According to HSE06+D3, C$_{18}$H$_{10}$Cl$_{2}$O$_{2}$S$_{2}$ [P-1, #2] has a mean atomic volume of 11.5 Å^3/atom. As measured, C18H10Cl2O2S2 (P-1) has a volume of 11.20 Å³/atom (130 K, diffraction).
At the r2SCAN level, Ba$_{2}$InGe$_{3}$ [Cm, #8] shows a mean atomic volume of 29.9 Å^3/atom.
According to r2SCAN, ScCuBi2 [P4/nmm] has a mean atomic volume of 22.9 Å^3/atom.
According to r2SCAN+rVV10, Sr$_{5}$Se$_{7}$ [P-1, #2] has a mean atomic volume of 31.4 Å^3/atom.
According to r2SCAN+rVV10, Pb4Bi2Se7 [C2/m] has a mean atomic volume of 29.7 Å^3/atom.
At the r2SCAN level, monoclinic tridymite (SiO$_{2}$) [Cc, #9] shows a mean atomic volume of 14.8 Å^3/atom. As measured, it has a volume of 14.74 Å³/atom (298 K, diffraction).
At the GAM level, Sr$_{2}$P [Pnnm, #58] shows a mean atomic volume of 39.4 Å^3/atom.
At the LDA level, MgScPdNi [F-43m, #216] shows a mean atomic volume of 15.0 Å^3/atom.
At the r2SCAN level, LuSc2N3 [P-3m1] shows a mean atomic volume of 12.0 Å^3/atom.
According to r2SCAN, BiRuO$_{4}$ [Cmcm, #63] has a mean atomic volume of 13.0 Å^3/atom.
At the r2SCAN level, CdPbAs$_{2}$ [P-4m2, #115] shows a mean atomic volume of 30.0 Å^3/atom.
According to PBEsol, ordered Cd$_{0.2}$Zn$_{0.8}$S$_{0.6}$Te$_{0.4}$ [R3m, #160] ((11-20) in-plane biaxial strain of -0.75%) has a mean atomic volume of 23.5 Å^3/atom.
At the r2SCAN level, YScAu$_{2}$Cd$_{2}$ [P4mm, #99] ((2,2) superlattice) shows a mean atomic volume of 21.0 Å^3/atom.
According to r2SCAN+rVV10, C12H15ClN2O2S [P-1] has a mean atomic volume of 9.4 Å^3/atom.
At the PBEsol level, ordered Ga$_{0.5}$Al$_{0.5}$Sb [R3m, #160] (P = 2 GPa) shows a mean atomic volume of 27.9 Å^3/atom.
At the MACE-MPA-0 (machine-learned potential) level, La$_{3}$PdNi$_{2}$ [P4/mmm, #123] shows a mean atomic volume of 23.3 Å^3/atom.